Simulation summary

According to DFT-r2SCAN, Ba2ReH7 (Fmm2, No. 42) has a calculated least direct gap of 1.93 eV and a calculated band gap with spin-orbit coupling of 1.60 eV.

According to DFT-HSE06, Li6Ac2O5(O2) (P-1, No. 2) has a calculated least direct gap of 5.26 eV, a calculated band gap with spin-orbit coupling of 5.02 eV and a calculated least direct gap with spin-orbit coupling of 5.20 eV.

At the r2SCAN+rVV10 level, OsBr2F2 (Cmmm, No. 65) shows a calculated least direct gap of 1.30 eV and a calculated band gap with spin-orbit coupling of 1.24 eV.

Experiment gives CuAlTe2 (I-42d) a band gap of 2.06 eV (approximate) and a density of 5.5 g/cm³ (chalcopyrite). According to HSE06+D3, chalcopyrite CuAlTe2 has a calculated least direct gap of 2.26 eV, a density of 5.46 g/cm³ and an energy above competing phases of -46 meV/atom.

At the DFT-HSE06 level, Rb2Ni3Te4 (Fmmm) shows a calculated least direct gap of 1.47 eV, a calculated band gap with spin-orbit coupling of 1.12 eV and a calculated least direct gap with spin-orbit coupling of 1.44 eV.

According to r2SCAN+rVV10, NaTlHfCl6 (P-31c) has a calculated least direct gap of 3.81 eV and a calculated band gap with spin-orbit coupling of 3.47 eV.

Measurements on As2S3 (phase not stated) find a smallest direct gap of 2.9 eV (single crystal, 10 K, strong direct-transition edge, optical absorption). According to DFT-HSE06, As2S3 (R-3m) has a calculated least direct gap of 1.28 eV.

According to GW (G₀W₀@r2SCAN), Tl2Au2P2Se6 (C2/m, No. 12) has a calculated least direct gap of 2.01 eV, a quasiparticle weight at valence top of 0.76, a quasiparticle weight at conduction bottom of 0.78, a calculated band gap with spin-orbit coupling of 1.88 eV and a calculated least direct gap with spin-orbit coupling of 1.97 eV.

According to DFT-HSE06, C6H10Cu2N20 (P21/c) has a calculated least direct gap of 2.65 eV.

Experiment gives InAs (F-43m) a band gap of 0.42 eV (zinc blende) and a band gap of 0.35 eV (298 K). At the DFT-r2SCAN level, zinc-blende InAs (F-43m) shows a calculated least direct gap of 0.08 eV and a calculated band gap with spin-orbit coupling of 0.00 eV.

At the DFT-HSE06 level, WMoSe3S (P3m1, No. 156) shows a calculated least direct gap of 1.33 eV.

According to r2SCAN+rVV10, K2BaThTe4 (P2/m, No. 10) has a calculated least direct gap of 1.67 eV and a calculated band gap with spin-orbit coupling of 1.50 eV.

Measurements on CdZnSe2 (alloy, F-43m) find a band gap of 2.1 eV (experimental value quoted from Adachi's 2009 compilation). At the GW (G₀W₀@r2SCAN) level, CdZnSe2 (P-4m2, No. 115) shows a calculated least direct gap of 2.12 eV, a quasiparticle weight at valence top of 0.77, a quasiparticle weight at conduction bottom of 0.80, a calculated band gap with spin-orbit coupling of 2.00 eV and a calculated least direct gap with spin-orbit coupling of 2.00 eV.

Experiment gives BAs (F-43m) a smallest direct gap of 4.12 eV (zinc blende, 300 K, spectroscopic ellipsometry). According to r2SCANh, zinc blende BAs (structure relaxed at the r²SCAN level) has a calculated least direct gap of 3.98 eV.

According to DFT-r2SCAN, Sc2Zr5GeSe14 (P-1) has a calculated least direct gap of 1.34 eV.

At the DFT-HSE06 level, CdTeF6 (R-3, No. 148) shows a calculated least direct gap of 5.02 eV, a calculated band gap with spin-orbit coupling of 4.46 eV and a calculated least direct gap with spin-orbit coupling of 4.95 eV.

At the r2SCAN+U level, SrCoP2O7 (P21/c) shows a calculated least direct gap of 3.81 eV.

According to DFT-HSE06, LiNbWO6 (P-42_1m, No. 113) has a calculated least direct gap of 3.96 eV, a calculated band gap with spin-orbit coupling of 3.87 eV and a calculated least direct gap with spin-orbit coupling of 3.96 eV.

According to DFT-HSE06, NaSr3TaS6 (R-3c, No. 167) has a calculated least direct gap of 2.18 eV, a calculated band gap with spin-orbit coupling of 2.01 eV and a calculated least direct gap with spin-orbit coupling of 2.01 eV.

According to GW (G₀W₀@HSE06), Y5Mo2O12 (C2, No. 5) has a calculated least direct gap of 1.89 eV, a calculated band gap with spin-orbit coupling of 1.89 eV, a distance between the two spins' valence tops of 1.25 eV, a distance between the two spins' conduction bottoms of 0.15 eV, a quasiparticle weight at valence top of 0.78 and a quasiparticle weight at conduction bottom of 0.78.

Experimentally, ZnSb2O6 (P42/mnm) has a band gap of 3.35 eV (powder, UV-vis diffuse reflectance). According to G₀W₀@r2SCAN, plus r2SCAN's shift by spin-orbit coupling, ordoñezite (ZnSb2O6) (structure relaxed at the r²SCAN level) has a calculated least direct gap of 3.25 eV.

In experiments on LiYF4 (I41/a), the optical gap is 10.7 eV (single crystal, reflection spectra). At the DFT-HSE06 level, scheelite LiYF4 shows a calculated least direct gap of 10.29 eV.

According to PBE0, CsAuF4 (Immm, No. 71) has a calculated least direct gap of 5.81 eV, a density of 5.52 g/cm³ and an energy above competing phases of 15 meV/atom.

At the DFT-HSE06 level, FrPbF3 (R3m, No. 160) shows a calculated least direct gap of 4.25 eV.